tetragonal ThMgAsN (P4/nmm); r2SCAN; K_0: 77 GPa
cubic BaSrAuBi (F-43m); r2SCAN+rVV10; K_0: 38 GPa
ω-titanium; PET-OMat-S (machine-learned potential); K_0: 106 GPa; vs experiment: bulk modulus 107 GPa (equation of state from high pressure-temperature diffraction)
trigonal Al2Cu (P-3m1); PBEsol; K_0: 105 GPa; vs experiment: Al2Cu (I4/mcm): bulk modulus 113.4 GPa (4.2 K, ultrasonic pulse-echo)
hexagonal ordered MoAs0.5P0.5 (P-6m2); PBEsol; K_0: 219 GPa
cubic Ca3Pb (Pm-3m); PBEsol; K_0: 29 GPa
rock-salt ScAs (Fm-3m), at 15 GPa; LDA; K_0: 156 GPa
CsCl-type BeRh; PBEsol; K_0: 229 GPa
niningerite (magnesium sulphide), at 10 GPa; PBEsol; K_0: 118 GPa; vs experiment: MgS (Fm-3m): bulk modulus 78.9 GPa (powder, high-pressure equation of state)
Al2PAs (P-4m2), +2% biaxial strain in the (001) plane; PBEsol; K_0: 73 GPa
Ta3NbC4 (I4/mmm); r2SCAN; K_0: 333 GPa
titanium mononitride, on the lattice of HfN; PBE; K_0: 106 GPa; vs experiment: unstrained TiN (rock-salt, Fm-3m): bulk modulus 318 GPa
hexagonal GdGaAl (P-6m2); r2SCAN; K_0: 72 GPa
orthorhombic TlC4Br (Immm); r2SCAN+rVV10; K_0: 70 GPa
cubic HfZn3 (Fm-3m); LDA; K_0: 137 GPa
tetragonal ordered Sc0.5In0.5N (P-4m2); PBEsol; K_0: 141 GPa